1. BaTiV2O8 (P-3m1): r²SCAN energy above hull 0.0 meV/atom, cohesive energy 6.21 eV/atom, density 3.69 g/cm³
2. Sr6Nb2O11 (P1): r²SCAN energy above hull 0.0 meV/atom, cohesive energy 6.03 eV/atom, density 5.03 g/cm³
3. rhombohedral bismuth copper fluoride BiCuF$_{6}$ (R-3): r²SCAN energy above hull 31 meV/atom, cohesive energy 3.54 eV/atom, density 5.60 g/cm³, formation energy with spin-orbit coupling -2.030 eV/atom
4. monoclinic NbOI$_{3}$ (niobium oxide triiodide) (C2): r2SCAN+rVV10 energy above hull 1 meV/atom, cohesive energy 4.00 eV/atom, density 5.19 g/cm³, formation energy with spin-orbit coupling -1.200 eV/atom
5. CsGdCoO3 (Cmcm): r2SCAN+U energy above hull 32 meV/atom, density 5.91 g/cm³
6. monoclinic potassium tin iodide K$_{2}$Sn$_{3}$I$_{8}$ (C2/m): r2SCAN+rVV10 energy above hull 31 meV/atom, cohesive energy 2.69 eV/atom, density 4.13 g/cm³, formation energy with spin-orbit coupling -0.837 eV/atom
7. monoclinic CsAcGeS$_{4}$ (P2$_{1}$/m): r2SCAN+rVV10 energy above hull 0.0 meV/atom, cohesive energy 4.58 eV/atom, density 4.51 g/cm³, formation energy with spin-orbit coupling -1.580 eV/atom
8. C4H6N2O4 (P-1): r2SCAN+rVV10 energy above hull 151 meV/atom, cohesive energy 4.75 eV/atom, density 1.77 g/cm³
9. trigonal strontium plutonium ruthenium oxide SrPuRuO$_{6}$ (P-31c): r²SCAN energy above hull 70 meV/atom, cohesive energy 5.52 eV/atom, density 6.48 g/cm³, formation energy with spin-orbit coupling -2.406 eV/atom
10. tetragonal LaPaGe$_{2}$O$_{8}$ (I-4m2): r²SCAN energy above hull 54 meV/atom, cohesive energy 6.25 eV/atom, density 6.35 g/cm³, formation energy with spin-orbit coupling -2.856 eV/atom
11. orthorhombic cesium mercury aluminum sulfide CsHg$_{2}$AlS$_{4}$ (I222): r2SCAN+rVV10 energy above hull 33 meV/atom, cohesive energy 3.16 eV/atom, density 5.13 g/cm³, formation energy with spin-orbit coupling -0.874 eV/atom
12. CaMn8O16 (Pc): r2SCAN+U energy above hull 11 meV/atom, density 4.51 g/cm³
13. orthorhombic ordered GeTe$_{0.25}$Se$_{0.75}$ (Pmn2$_{1}$): r2SCAN+rVV10 energy above hull 69 meV/atom, cohesive energy 3.49 eV/atom, density 5.62 g/cm³, formation energy with spin-orbit coupling -0.126 eV/atom
14. cubic intermetallic TiVCoAl (F-43m): r²SCAN energy above hull 31 meV/atom, cohesive energy 4.83 eV/atom, density 5.66 g/cm³
15. monoclinic magnesium tin selenide MgSn$_{2}$Se$_{4}$ (C2/m): r2SCAN+rVV10 energy above hull 95 meV/atom, cohesive energy 3.45 eV/atom, density 5.48 g/cm³, formation energy with spin-orbit coupling -0.647 eV/atom
16. tetragonal barium strontium fluoride BaSr$_{2}$F$_{6}$ (I4/mmm): r²SCAN energy above hull 14 meV/atom, cohesive energy 5.42 eV/atom, density 4.54 g/cm³
17. triclinic potassium strontium iron iodide KSrFe$_{2}$I$_{8}$ (P1): r2SCAN+U+rVV10 energy above hull 89 meV/atom, density 4.26 g/cm³, formation energy with spin-orbit coupling -0.890 eV/atom
18. orthorhombic Rb$_{5}$H$_{4}$Cl (Immm): r2SCAN+rVV10 energy above hull 14 meV/atom, cohesive energy 2.15 eV/atom, density 2.70 g/cm³
19. trigonal RaCoIO$_{6}$ (P312): r²SCAN energy above hull 0.0 meV/atom, cohesive energy 4.08 eV/atom, density 6.30 g/cm³, formation energy with spin-orbit coupling -1.346 eV/atom
20. monoclinic AgFeGe$_{2}$O$_{6}$ (C2/c): r2SCAN+U energy above hull 28 meV/atom, density 5.56 g/cm³
21. tetragonal K$_{2}$PaSbO$_{6}$ (P4/mmm): r²SCAN energy above hull 49 meV/atom, cohesive energy 5.32 eV/atom, density 6.03 g/cm³, formation energy with spin-orbit coupling -2.565 eV/atom
22. SrSiF (R-3m): r²SCAN energy above hull 42 meV/atom, cohesive energy 4.74 eV/atom, density 3.71 g/cm³
23. triclinic C$_{17}$H$_{15}$NO$_{2}$ (P-1): r2SCAN+rVV10 energy above hull 188 meV/atom, cohesive energy 5.16 eV/atom, density 1.39 g/cm³
24. cubic BaCaZrSnO$_{6}$ (F-43m): r²SCAN energy above hull 93 meV/atom, cohesive energy 5.97 eV/atom, density 5.75 g/cm³, formation energy with spin-orbit coupling -2.959 eV/atom
25. orthorhombic CaCuAsO$_{4}$ (Imma): r²SCAN energy above hull 87 meV/atom, cohesive energy 4.70 eV/atom, density 4.50 g/cm³
26. InGaCl3 (P21/c): r2SCAN+rVV10 energy above hull 7 meV/atom, cohesive energy 3.10 eV/atom, density 3.34 g/cm³
27. BaCdSn2F8 (P2/m): r2SCAN+rVV10 energy above hull 74 meV/atom, cohesive energy 4.33 eV/atom, density 5.40 g/cm³, formation energy with spin-orbit coupling -2.857 eV/atom
28. monoclinic NaBi(CO$_{3}$)$_{2}$ (C2/c): r²SCAN energy above hull 21 meV/atom, cohesive energy 5.14 eV/atom, density 4.72 g/cm³, formation energy with spin-orbit coupling -1.525 eV/atom
29. KPbAsF6 (P3): r2SCAN+rVV10 energy above hull 52 meV/atom, cohesive energy 3.93 eV/atom, density 5.21 g/cm³, formation energy with spin-orbit coupling -2.510 eV/atom
30. orthorhombic calcium silver cobalt nitride Ca$_{2}$AgCoN$_{2}$ (Pmmm): r²SCAN energy above hull 130 meV/atom, cohesive energy 4.11 eV/atom, density 4.72 g/cm³
31. Ce6WO12 (R-3): r2SCAN+U (remark: One compound that might be among its lowest competing phases, Ce16O27 (from the Materials Project, space group P1, with 86 atoms in its primitive cell), went uncalculated, so the energy above the hull may be too low) energy above hull 8 meV/atom
32. triclinic MnV$_{2}$TeO$_{7}$ (P-1): r2SCAN+U energy above hull 0.0 meV/atom, density 4.56 g/cm³, formation energy with spin-orbit coupling -2.093 eV/atom